Computed values

| Crystal | Space group | System | Method | Remark | Result | experimental value |
|---|---|---|---|---|---|---|
| monoclinic U2AcK3Te6 | C2/m, No. 12 | - | r2SCAN+rVV10 | - | energy above the convex hull 5 meV atom⁻¹; atomisation energy per atom 4.22 eV per atom; ρ_calc 5.72 g/cm³; ΔEf with SOC -1.384 eV per atom | - |
| rhombohedral LiCsO8BrCl | R3m, No. 160 | - | MACE-MPA-0+D3(BJ) (machine-learned potential) | - | polycrystalline shear modulus in the Voigt-Reuss-Hill approximation 5.42 GPa; modulus of elasticity (Hill average) 14.65 GPa; elastic stiffness constant C11 26.95 GPa; elastic stiffness constant C12 18.74 GPa; elastic stiffness constant C13 10.67 GPa; elastic stiffness constant C33 19.77 GPa | - |
| tetragonal Pt4Pd5Nb2Hf | I4/mmm, No. 139 | - | DFT (r2SCAN) | - | DOS at EF with SOC 0.40 per eV per atom | - |
| La2CoIrO6 | P21/c | - | r2SCAN+U | - | number of electrons in occupied 5d states per Ir atom 6.7; VBM-referenced center of mass of the occupied Ir 5d partial DOS -3.38 eV; number of electrons in occupied 2p states per O atom 4.9; VBM-referenced center of mass of the occupied O 2p partial DOS -3.81 eV | - |
| trigonal VSrCsBr6 | P312, No. 149 | - | r2SCAN+U+rVV10 shifted to the HSE06 gap | - | long-wavelength refractive index 1.72; ε_inf 2.95; real part of the complex refractive index at 589 nm 1.76; double refraction at long wavelengths 0.015; Δn at 589 nm 0.018; νd 19 | - |
| tetragonal NiMo2 (101) surface | I4/mcm, No. 140 | t_film = 5.5 Å | DFT (LDA) | doubtful: it includes the strain energy of another functional's geometry | surface energy σ 3.1 J m⁻² | - |
| rhombohedral Al8C3N4 | R-3m, No. 166 | electrons as charge carriers | HSE06 with spin–orbit coupling | - | thermoelectric power (TEP) at 900 K with doping of 1e+18 per cubic centimetre -16 μV K⁻¹; thermoelectric power (TEP) at 900 K with doping of 1e+19 per cubic centimetre -16 μV K⁻¹; thermoelectric power (TEP) at 900 K with doping of 1e+20 per cubic centimetre -17 μV K⁻¹; thermoelectric power (TEP) at 900 K with doping of 1e+21 per cubic centimetre -27 μV K⁻¹ | - |
| hexagonal Ga2CuMg5 | P63/mmc, No. 194 | - | DFT (r2SCAN) | - | modulus of elasticity in shear 33.3 GPa; elastic modulus (E) 83.4 GPa; Poisson's coefficient ν 0.25; ρ_calc 3.45 g/cm³; modulus of hydrostatic compression 55.6 GPa; universal anisotropy index (5G_V/GR + KV/KR − 6) 0.54 | - |
| Zr2Pd2GaBi | I-42d | - | DFT (r2SCAN) | - | formation energy per atom -0.7 eV per atom | - |
| cubic Np3SrK4O12 | Im-3m, No. 229 | - | hybrid DFT (HSE06) | - | theoretical band gap Eg 3.6 eV | - |
| cubic Np3NaK4O12 | Im-3m, No. 229 | - | DFT (r2SCAN) | - | theoretical band gap Eg 0.5 eV | - |
| cubic RuFe2Mn | F-43m, No. 216 | - | DFT (r2SCAN) | - | ωp 3.21 eV; r.m.s. Fermi speed 2.62 ×10⁵ m/s; ρ0 × λ 14.5 ×10⁻¹⁶ Ω m² | - |
| monoclinic Mg2AgRbBr6 | C2/c, No. 15 | - | r2SCAN+rVV10 | - | average Bader volume of Rb 27.1 Å3; average Bader volume of Ag 24.9 Å3; average Bader volume of Mg 6.7 Å3; average Bader volume of Br 43.3 Å3 | - |
| delafossite AgAlO2 | R-3m | S substituting for O, 1 in 26 | hybrid DFT (HSE06) | doubtful: it includes the strain energy of another functional's geometry | substitution energy 3.7 eV | - |
| orthorhombic Co2Cr2VNb3 | Pmm2, No. 25 | - | DFT-PBEsol | - | N(E) within ~0.4 eV of EF 0.959 states/eV per atom; relative energy E_rel (reference: I4mm ordering) -16.35 meV atom⁻¹ | - |
| monoclinic Mg8ScY2 | C2/m, No. 12 | - | DFT (r2SCAN) | - | spectral width of the indefinite-permittivity range 0.00 eV; average interband dielectric loss factor ε″ over the 800–2500 nm band 50 | - |
| tetragonal BiLu2O2 | I4/mmm, No. 139 | - | DFT (r2SCAN) | - | density of states at the Fermi level 0.11 per eV per atom | - |
| orthorhombic Sc3CaSe4 | Cmmm, No. 65 | - | DFT (r2SCAN) | - | real permittivity ε′ at 633 nm -1.1; imaginary dielectric function ε2(633 nm) 1.8 | - |
| tetragonal HfLi4S4 | I-42m, No. 121 | - | DFT-PBEsol | - | formation energy per atom -1.3 eV per atom | - |
| monoclinic Zn4Pt2Ca3 | C2/m, No. 12 | - | DFT (r2SCAN) | - | interband ε2 at 0.5 eV 87; interband ε2 at 0.75 eV 45; interband ε2 at 1 eV 27; interband ε2 at 1.25 eV 23; interband ε2 at 1.5 eV 19; interband ε2 at 2 eV 13 | - |
| alpha-B | R-3m, No. 166 | +2.4% (0001) biaxial strain | DFT (r2SCAN) | - | minimum optical phonon frequency ω_min at the Γ point (imaginary modes negative) 481.0 cm-1; mean electronic dielectric constant ε∞ 8.970; orientationally averaged refractive index in the long-wavelength limit 2.995; birefringence Δn (ne − no) -0.439 | unstrained B (beta-rhombohedral, R-3m): electronic permittivity 8.4 (polycrystal, short-wavelength side of the 21 um absorption band); unstrained B (phase not stated): refractive index 3.5 |
| InO(OH) | Pmn21 | - | r2SCAN+rVV10 | - | volume per atom 10 Å3/atom | volume 9.80 Å³/atom (diffraction) |
| orthorhombic VBa2O4Cl | Pbcm, No. 57 | - | DFT (r2SCAN) | - | number of electrons in occupied 3p states per Cl atom 5.8; VBM-referenced center of mass of the occupied Cl 3p partial DOS -0.93 eV | - |
| monoclinic NbHf2Mg3N6 | C2/m, No. 12 | - | DFT (r2SCAN) | metallic, and in good metals electrons carry most of the heat | B/G ratio 1.37; speed of sound (longitudinal) 7.26 km s⁻¹; transverse speed of sound 4.42 km s⁻¹; vm 4.88 km s⁻¹; Debye characteristic temperature 655 K; amorphous limit of the lattice thermal conductivity 1.8 W m⁻¹ K⁻¹ | - |
| Al2O3(100) [C2/m] on a SrGeTeO6(11-20) [P312] substrate | - | - | r2SCAN+rVV10 | - | work of interfacial separation 1.50 J m⁻²; minimum atom–atom distance between film and substrate 1.82 angstrom; interface dipole potential 0.04 eV | - |
| orthorhombic AlPt4Ni | Cmmm, No. 65 | - | DFT (r2SCAN) | - | C11 330 GPa; C12 193 GPa; C13 207 GPa; C22 312 GPa; C23 191 GPa; C33 326 GPa | - |
| cubic Pd2MgY | Fm-3m, No. 225 | - | DFT (r2SCAN) | - | mean atoms-in-molecules (AIM) charge on Y 1.71 e; mean atoms-in-molecules (AIM) charge on Mg 1.53 e; mean atoms-in-molecules (AIM) charge on Pd -1.62 e | - |
| orthorhombic GaZrHf | Fmmm, No. 69 | - | DFT (r2SCAN) | - | interband ε2 at 3 eV 13; interband ε2 at 5 eV 7.8 | - |
| tetragonal Ru2MoTi3 | P4/mmm, No. 123 | - | DFT-PBEsol | - | bulk modulus B 217 GPa | - |
| tetragonal IrFeCaSi2 | I-4m2, No. 119 | - | DFT (r2SCAN) | - | largest atomic magnetic moment 2.15 μ_B; saturation magnetization 0.00 T; abs(P(EF)) 0.00 %; min(E_non-FM) − EFM -74 meV per magnetic atom | - |
| monoclinic Pt2MoHf8 | C2/m, No. 12 | - | DFT (r2SCAN) | - | resistivity–mean free path product along the worst axis 47.3 ×10⁻¹⁶ Ω m² | - |
| rhombohedral Pd3Ca2O8 | R-3m, No. 166 | - | DFT (r2SCAN) | - | mean longitudinal optical phonon energy 64 meV | - |